Computed values

crystal	symmetry	case	theory	remark	result	experiment
hexagonal Laves phase Be₂V	-	-	r2SCAN	-	states at the Fermi level 0.53 per eV per atom	-
defect chalcopyrite Ga₂MnSe₄	-	(001) biaxial strain, ε = -2.4%	r2SCAN	-	largest spin moment on one atom 4.407 μB; energy relative to the unstrained cell 4.437 meV/atom; mean in-plane stress, positive in tension -1.221 GPa	unstrained Ga2MnSe4 (I-4): ordered moment 4.8 μB (for Mn, neutron powder diffraction at 4.2 and 3 K)
alpha-SrCN₂	Pnma, #62	Ba_Sr, at the defect's most favorable μ limit	r2SCAN with HSE06 band edges	-	formation energy with Fermi level in mid gap 0.24 eV	-
IrBa₂Ge₂	C2/m, #12	-	r2SCAN	-	bulk modulus 38 GPa	-
Sn3Si5C6Ge2	P3m1	+0.8% biaxial strain in the (0001) plane	r2SCAN+rVV10	-	density of states within about 0.4 eV of the Fermi level 0.107 states/eV per atom; energy relative to the unstrained cell 1.642 meV/atom; mean in-plane stress, positive in tension 2.376 GPa	-
Ca2Sb2O7	Imma	La on Ca's site, site 4c at 0.25 0.25 0.25	r2SCAN with HSE06 band edges	-	transition level above valence band (+1/0) 3.76 eV; transition level below conduction band (+1/0) 0.02 eV	-
ZnCdGe₂P₄	I-4, #82	Al_Zn, at the defect's most favorable μ limit	r2SCAN with HSE06 band edges	further charges may be stable	formation energy with Fermi level at valence band top (charge +1) -0.69 eV	-
In₂Sb₂Ga₂Te₉	C2/m, #12	-	SOGGA	doubtful: it includes the strain energy of another functional's geometry	energy of formation -0.16 eV per atom	-
Y₄AsSb₃	Cmmm, #65	-	PET-MAD-S 1.6 (machine-learned potential)	-	energy of formation -1.49 eV per atom	-
I4/mmm WSi2(101) on I-42d ZnGeP2(110)	-	-	r2SCAN+rVV10 with HSE06 band edges	this method failed a lab check: a barrier's change between two metals on one substrate	electron barrier 0.95 eV; hole barrier 0.91 eV	-
AlB₂	P6/mmm, #191	+1% strain applied along the [0001] axis	PBEsol	-	density of states within about 0.2 eV of the Fermi level 0.127 states/eV per atom; energy relative to the unstrained cell 1.176 meV/atom; uniaxial stress, positive in tension 3.945 GPa	-
Cu₅S₄	I-42m, #121	-	r2SCAN	-	absorption of a small sphere in water (400 to 700 nm) 31 μm²/μm³; absorption of a small sphere in water (700 to 1350 nm) 22 μm²/μm³	-
Pt₆YLu	Fm-3m, #225	-	r2SCAN	-	energy of formation -1.08 eV per atom	-
fcc Ar	-	-	HSE06+BSE	-	binding energy of the lowest direct exciton 2.472 eV; energy of the lowest bright exciton 7.723 eV; onset of strong absorption (10 per μm) 7.488 eV; reflectance at 589 nm 2.719 %; refractive index at 589 nm 1.395; refractive index at 193 nm 1.608	exciton binding energy 2.36 eV (solid, depends on the exciton model applied), refractive index 1.291 (solid, at 589 nm, 20 K)
HgTl₃Se₂	C2/m, #12	-	r2SCAN+rVV10	-	states at the Fermi level 0.28 per eV per atom	-
Co₂VScSb₂	Pmn2₁, #31	-	r2SCAN	-	electron density of states mass 3.1 m_e; effective density of conduction states at 300 K 1.4e+20 per cm³; distance to the next conduction band 0.00 eV; hole mass 1.5 m_e; hole density of states mass 2.9 m_e; effective density of valence states at 300 K 1.2e+20 per cm³	-
Al₂Ba₃P₄	C2/c, #15	-	r2SCAN+SOC	-	undoped conductivity over relaxation time (best conducting, 900 K) 0.0021 ×10¹⁸ per Ω m s; undoped conductivity over relaxation time (second, 900 K) 0.0011 ×10¹⁸ per Ω m s; undoped conductivity over relaxation time (third, 900 K) 0.00094 ×10¹⁸ per Ω m s	-
CaBa₂SeO₆	Fm-3m, #225	-	HSE06	-	volume 13.7 Å³ per atom	-
palladium diselenide (001) (Pbca) grown on calcium sulfide (100) (Fm-3m)	-	-	r2SCAN+rVV10	-	work of separation 0.471 J/m²; shortest distance across 3.13 Å; interface dipole 0.134 eV	-
Nb₅Sb₄ (110)	I4/m, #87	-	PBEsol	-	surface energy 0.86 J/m²	-
SrSn3F12	P21	-	derived from HSE06, and from the study of self-trapping (r2SCAN, with the carrier's self-interaction removed), with any spin-orbit correction	-	theoretical band gap, with any spin-orbit shift, less the depth of the self-trapped hole's level 1.86 eV	-
BiFeO3	P21	-	HSE06	-	net moment 0.00 μB per atom	BiFeO3 (perovskite): saturation moment per atom 0.01 μB (in a saturating field, 5 K, weak ferromagnetism of canted antiferromagnet, epitaxial film, SQUID magnetometry)
C₁₃H₂₂B₂N₂Zn	P-1, #2	-	r2SCAN+rVV10	-	electron mass (at 4° from c) 1.8 m_e; electron mass (at 5° from a) 2.5 m_e; electron mass (at 2° from the normal to the ac plane) 19 m_e	-
Na2AgP	Cmcm	-	AMSET without the carriers' screening of phonons (r2SCAN's bands fitted to HSE06's, with spin-orbit coupling)	-	share of polar phonons in the pure crystal's scattering of electrons at 600 K 98 %; ratio of the best axis's peak power factor with electrons at 600 K by AMSET to the worst axis's at that doping 7.0; peak power factor with electrons at 600 K by AMSET along the best axis 25.7 μW/(cm K²); conductivity with 10¹⁹ electrons per cm³ at 600 K by AMSET 63 S/cm; mobility with 10¹⁹ electrons per cm³ at 600 K by AMSET 40 cm²/(V s)	-
Pb6O4(BO3)(NO3)	Pmmn	-	HSE06	-	theoretical least direct gap 3.26 eV; theoretical band gap with spin-orbit coupling 3.20 eV; theoretical least direct gap with spin-orbit coupling 3.28 eV	-
AlCuCo	I4mm, #107	-	PET-OMat-S (machine-learned potential)	-	lowest optical phonon at the zone centre (negative if imaginary) 196.8 cm⁻¹	-
Al3Ga3N3P2As	P1	2 + 2 superlattice	r2SCAN	-	mean distance from Ga to its nearest neighbour 2.005 Å	-
Sn₃GaIr₄Y₂	P-4m2, #115	-	r2SCAN	-	absorption of a small sphere in water (400 to 700 nm) 18 μm²/μm³; absorption of a small sphere in water (700 to 1350 nm) 6.2 μm²/μm³	-
AgAsSe	Pnma, #62	-	HSE06	-	theoretical band gap 0.00 eV	-
CuTa in contact with amorphous hafnium oxide	-	-	r2SCAN with HSE06 band edges	a learned potential made the glass; doubtful	hole barrier 3.95 eV	-
delafossite FeAgO₂	R-3m, #166	-	r2SCAN+U	-	rms displacement along one axis at 0 K (Ag) 0.041 Å; rms displacement along one axis at 0 K (Fe) 0.040 Å; rms displacement along one axis at 0 K (O) 0.053 Å	-
W2Mo2S7Se	P3m1	-1.5% biaxial strain in the (0001) plane	rVV10	-	lowest optical phonon at the zone centre (negative if imaginary) 17.00 cm⁻¹	-